Computed values

compound; space group; system; functional; remark; mean atomic volume [Å³ per atom]; experiment
tetragonal AgCuZnSiS4; I-4; -; HSE06 hybrid DFT; -; 20; -
CaMoO3; Pnma; -; r2SCAN+U; -; 12; volume 11.84 Å³/atom (diffraction)
orthorhombic LaAsSe; Pnma; -; r2SCAN+rVV10; -; 25; -
C40 CrSi2; P6222; -0.5% uniaxial deformation along [0001]; r2SCAN meta-GGA; -; 12; unstrained CrSi2 (P6422): volume 12.02 Å³/atom (diffraction)
monoclinic Ni3Pb4; C2/m; -; N12; -; 20; -
K3SeF; Pm-3m; -; r2SCAN+rVV10; -; 26; -
orthorhombic BaCaSnSb2; Cmc21; -; r2SCAN+rVV10; -; 35; -
monoclinic Sc8P4S3; C2/m; -; r2SCAN meta-GGA; -; 19; -
orthorhombic BaCO3; Imm2; -; DFT-LDA; -; 15; BaCO3 (Pnma): volume 15.22 Å³/atom (diffraction)
monoclinic Co2RuIr2; C2/m; -; r2SCAN meta-GGA; -; 13; -
tetragonal Al4PAs3; P-4m2; -; PET-OMAD-S (machine-learned potential); -; 22; -
tetragonal Al2Se5; I4/m; +1% (001) biaxial strain; PBEsol+D3(BJ)-ATM; -; 23; -
hexagonal Gd2O3; P63/mmc; -; r2SCAN meta-GGA; -; 16; Gd2O3 (Ia-3): volume 15.80 Å³/atom (293 K, diffraction)
AlB2-type ZrB2; P6/mmm; -1% biaxial strain in the (10-10) plane; GGA-PBEsol; -; 10; unstrained ZrB2 (P6/mmm): volume 10.18 Å³/atom (diffraction)
orthorhombic Ag6Zn6Bi; Immm; -; r2SCAN meta-GGA; -; 17; -
orthorhombic Cs2Se3; Cmc21; -; r2SCANh; -; 39; volume 37.86 Å³/atom (diffraction)
TlFeB2O6; R-3; -; PET-OMat-S (machine-learned potential); not the ground state; 11; -
SrLaMg2; P4/mmm; -; r2SCAN meta-GGA; -; 34; -
cubic W; Fd-3m; +1.5% (001) biaxial strain; GFN1-xTB (tight binding); -; 19; unstrained W (Im-3m): volume 15.85 Å³/atom (diffraction)
tetragonal RbEuBi; P4/nmm; -; r2SCAN+rVV10; -; 45; -
triclinic AgTiVO5; P-1; -; r2SCAN meta-GGA; -; 12; -
hexagonal Hg3AsS4Cl; P63mc; -; r2SCAN meta-GGA; -; 25; -
tetragonal ZrO2; -; -; rigid-ion Morse (force field); doubtful; 11; volume 11.13 Å³/atom (diffraction)
RbNCO; R3m; -; DFT-LDA; -; 21; -